Within DFT (r2SCAN), BaAlNbO$_5$ in C2/c is found to have a quadrupole coupling size (Al) of 2.20 MHz, a highest NQR line (Al) of 0.617 MHz, a field gradient Vzz (Nb) of 7.74 ×10²¹ V/m², a field gradient's asymmetry (Nb) of 0.69, a quadrupole coupling size (Nb) of 59.9 MHz and a highest NQR line (Nb) of 9.59 MHz.
Within DFT (r2SCAN), V$_4$Ir$_5$Zn in P4/mmm is found to have a states at the Fermi level per eV per atom of its element (V 3d) of 0.98, a states at the Fermi level per eV per atom of its element (Ir 5d) of 0.37 and a states at the Fermi level per eV per atom of its element (Zn 3d) of 0.013.
MgTa$_2$Ni$_9$ in P4/mmm was studied in DFT (r2SCAN), where its states at Fermi level with spin-orbit coupling equals 0.13 per eV per atom and its cohesive energy with spin-orbit coupling equals 5.09 eV/atom.
Experiment gives unstrained ZnSe (zincblende, F-43m) a band gap of 2.67 eV. ZnSe in P3m1 ((0001) plane strained biaxially by +3%, remaining dimensions unchanged) was studied in DFT-PBEsol, where its calculated band gap equals 0.98 eV.
Within DFT (r2SCAN), Ag$_3$Ga in Pmmn is found to have an interband ε2 (3 eV) of 8.0 and an interband ε2 (5 eV) of 4.2.
Cu$_2$ZrTe$_3$ in C2/m was studied in r2SCAN+rVV10, where its states at the Fermi level per eV per atom of its element (Cu 3d) equals 0.005, its states at the Fermi level per eV per atom of its element (Zr 4d) equals 0.089, its states at the Fermi level per eV per atom of its element (Te 5s) equals 0.001 and its states at the Fermi level per eV per atom of its element (Te 5p) equals 0.011.
Within r2SCAN+rVV10 shifted to the HSE06 gap, KLiLa2Br8 in P2/m is found to have a refractive index at long wavelengths of 1.81, an electronic permittivity of 3.27, a refractive index at 589 nm of 1.85, a birefringence at long wavelengths of 0.082, a birefringence at 589 nm of 0.093 and a Abbe number of 27.
amorphous Fe$_{72}$Co$_{18}$B$_{10}$ alloy (at.%) was studied in DFT (r2SCAN) (remark: a learned potential made the glass), where its harmonic heat capacity (500 K) equals 0.460 J/(g K) and its harmonic heat capacity (600 K) equals 0.466 J/(g K).
Within r2SCAN+rVV10, AgAu3Bi2 in R-3m is found to have a volume of 21.2 Å³/atom.
Within DFT (r2SCAN), Cu2Au8Sn in C2/m is found to have a states at the Fermi level of 0.26 per eV per atom.
Within DFT (r2SCAN), YCoSi in P4/nmm is found to have a reflectance (450 nm) of 37 %, a reflectance (550 nm) of 47 %, a reflectance (633 nm) of 47 % and a reflectance (650 nm) of 47 %.
V$_5$Fe$_3$ in P4/mmm was studied in DFT (r2SCAN), where its states at the Fermi level per eV per atom of its element (V 3d) equals 0.82 and its states at the Fermi level per eV per atom of its element (Fe 3d) equals 0.32.
Y$_2$ThRu$_6$ in R-3m was studied in DFT (r2SCAN), where its density equals 10.43 g/cm³, its energy above competing phases equals 32 meV/atom, its cohesive energy equals 6.07 eV/atom and its states at Fermi level equals 0.85 per eV per atom.
Within r2SCAN shifted to the HSE06 gap, Pa$_2$S$_5$ in C2/c is found to have a refractive index at 589 nm (along b) of 4.32, a refractive index at 589 nm (perpendicular to the ab plane) of 4.35 and a refractive index at 589 nm (along a) of 4.86.
Au$_4$Bi$_3$Sb in Pm-3m was studied in hybrid DFT (HSE06), where its calculated band gap with spin-orbit coupling equals 0.00 eV.
Within hybrid DFT (HSE06), C$_{37}$H$_{28}$O$_4$ in I-4 is found to have a calculated least direct gap of 4.32 eV and a calculated band gap with spin-orbit coupling of 4.29 eV.
Within DFT (r2SCAN), Se substituting for O (4-fold site) in CaIrO3 in Cmcm (1 in 18) is found to have a density of states within about 0.4 eV of the Fermi level of 0.511 states/eV per atom.
Sr$_5$Te$_4$Se in I4/mmm was studied in r2SCAN with spin–orbit coupling, where its undoped conductivity over relaxation time (900 K) equals 5.8e-05 ×10¹⁸ per Ω m s.
Experimentally, HgCr2Se4 (Fd-3m) has a band gap of 0.3 eV (20 K, ARPES). spinel HgCr$_2$Se$_4$ was studied in hybrid DFT (HSE06), where its calculated band gap equals 0.44 eV.
Experimentally, Ni4B3 (Pnma) has a = 11.954, b = 2.982, c = 6.568 Å (diffraction, on the paper's own axes). Ni$_4$B$_3$ in Pnma was studied in r2SCAN-L, where its lattice constant a equals 11.928 Å, its lattice constant b equals 2.992 Å and its lattice constant c equals 6.564 Å.
Within r2SCAN+rVV10, Ag5Br6 in C2/m is found to have a reflectance (450 nm) of 13 %, a reflectance (550 nm) of 10 %, a reflectance (633 nm) of 7 % and a reflectance (650 nm) of 6 %.
Sr$_2$Cu$_2$NpS$_5$ in C2/m was studied in hybrid DFT (HSE06), where its calculated least direct gap equals 1.85 eV.
CeMnIrO6 in P-31c was studied in r2SCAN+U, where its magnetisation equals 0.21 T and its spin polarisation at Fermi level equals 99 %.
AlSiTe$_3$ in P-31m was studied in r2SCAN+rVV10 shifted to the HSE06 gap, where its refractive index at long wavelengths equals 3.14, its electronic permittivity equals 9.83, its refractive index at 589 nm equals 3.82, its birefringence at long wavelengths equals 0.529, its birefringence at 589 nm equals 0.828 and its onset of direct absorption at 1 per μm equals 2.09 eV.
Sc$_3$Co$_4$Cu in R-3m was studied in DFT-PBEsol, where its formation energy equals -0.18 eV/atom.
Within DFT (r2SCAN), YAg7Zn5 in Imm2 is found to have a mean Bader charge (Y) of 1.77 e, a mean Bader charge (Ag) of -0.32 e and a mean Bader charge (Zn) of 0.09 e.
Y$_6$AsP$_2$S$_3$ in C2/m was studied in DFT (r2SCAN), where its permittivity at 633 nm (ε1) equals 1.6 and its permittivity at 633 nm (ε2) equals 0.72.
In experiments on MnSe2 (Pa-3), the bulk modulus is 56.1 GPa (powder, synchrotron X-ray diffraction in a diamond-anvil cell). 1T-MnSe$_2$ in P-3m1 was studied in r2SCAN+rVV10, where its shear modulus equals 20.9 GPa, its Young's modulus equals 53.2 GPa, its Poisson ratio equals 0.27, its density equals 5.66 g/cm³, its hydrostatic bulk modulus equals 33.3 GPa and its universal anisotropy index equals 2.8.
Interstitial Be diffusion in anatase TiO$_2$ (2+ charge state) was studied in DFT (r2SCAN), where its migration barrier (in all three dimensions) equals 1.24 eV.
Within DFT (r2SCAN), MgLi2SiSe4 in Pmn21 is found to have a lowest optical phonon at the zone centre (negative if imaginary) of 51.97 cm⁻¹, a mean electronic relative permittivity of 4.450 and a long-wavelength refractive index (mean over directions) of 2.110.
Within PET-OMAD-S+D3(BJ) (machine-learned potential), In5PAs4 in R3m is found to have an elastic constant C44 of 22.08 GPa, a Poisson's ratio (Hill average) of 0.312, a Vickers hardness (empirical estimate) of 3.929 GPa, a longitudinal speed of sound in a polycrystal of 4.120 km/s, a transverse speed of sound in a polycrystal of 2.155 km/s and an elastic Debye temperature of 239.8 K.
Within DFT-PBEsol, BeMg$_3$S$_4$ in I-42m (at the lattice parameters of BeCd$_3$S$_4$) is found to have a hole mass (harmonic mean over directions) of 0.626 m_e, a shear modulus (Hill average) of 25.37 GPa, a Young's modulus (Hill average) of 65.37 GPa, an elastic constant C11 of 74.06 GPa and an elastic constant C12 of 40.09 GPa.